Compound  Symmetry  Case  experimental value  Theory  Remark  Result
Ba2YCr2F11  P32  -  -  r2SCAN+U  -  shear modulus μ 23.0 GPa; Young's modulus E 61.3 GPa; transverse contraction ratio 0.33; ρ_calc 4.79 g/cc; bulk modulus 61.7 GPa; universal elastic anisotropy index 0.10
Gd3Cu2Ge4  C2/m  -  -  r²SCAN  -  free-carrier plasma frequency 3.01 eV; RMS Fermi velocity 4.94 ×10⁵ m/s; ρ0 × λ 28.6 ×10⁻¹⁶ Ω m²; ħω_p,min 2.27 eV; ωp,max 3.45 eV; ρλ product along the best axis 22.3 ×10⁻¹⁶ Ω m²
YAl2  Fd-3m  -  -  r²SCAN  -  CIE 1976 lightness 84; redness (a*) -3; b* (CIELAB color) 7; CIELAB chroma 7
Pt4SSe4Te3  Pm  neutral Pt vacancy (site 4 of 4), 24-atom cell, from the pure elements  -  r2SCAN+rVV10  -  E_f 2.74 eV
antifluorite Rb2O  -  n-type conduction  -  r2SCAN with spin–orbit coupling  -  peak thermoelectric power factor per relaxation time at 300 K 2.5 ×10¹⁰ W/(m K² s); peak thermoelectric power factor per relaxation time at 600 K 6.9 ×10¹⁰ W/(m K² s); peak thermoelectric power factor per relaxation time at 900 K 12 ×10¹⁰ W/(m K² s)
FrLaF4  Pnma  at T = 300 K  -  r²SCAN  -  a-axis phonon thermal conductivity κph 1.5 W/m-K; lattice thermal conductivity along the b axis 2.3 W/m-K; lattice part of the thermal conductivity along c 1.0 W/m-K
Cs3KTl2F9  P-3m1  -  -  r²SCAN  -  DOS(EF) (with SOC) 0.12 per eV per atom
Mn3Fe2Ge3  P63/mcm  -  -  r²SCAN  -  percentage change in lattice constant a for a volume change of 1% 0.33; percentage change in lattice constant c for a volume change of 1% 0.34
Ba3Y4O9  R3  +2.4% (0001) biaxial strain  unstrained Ba3Y4O9 (R3): band gap 5.59 eV (powder, diffuse reflectance)  r²SCAN  -  calculated band gap 3.84 eV
In4NAs3  P3m1  lattice parameters set to In4NP3 values  -  TM  -  density of electronic states g(E) within roughly 0.2 eV on either side of the Fermi level 0.081 states/eV per atom
Li2In2GeS6  Cc  electrons  -  r2SCAN with spin–orbit coupling  -  absolute Seebeck coefficient S(T = 600 K) at doping level N = 1e+18 cm⁻³ -484 uV/K; absolute Seebeck coefficient S(T = 600 K) at doping level N = 1e+19 cm⁻³ -289 uV/K; absolute Seebeck coefficient S(T = 600 K) at doping level N = 1e+20 cm⁻³ -120 uV/K
KFePtO4  P2/m  temperature: 300  -  Boltzmann equation in the hybrid HSE06  without scattering by spins  direction-averaged lattice thermal conductivity κ_lat at 300 K from the HSE06 phonon BTE 8.80 W/m-K; smallest principal value of the HSE06 BTE lattice thermal conductivity tensor at 300 K 2.24 W/m-K; HSE06 Boltzmann-transport lattice thermal conductivity anisotropy (highest/lowest direction) at 300 K 6.99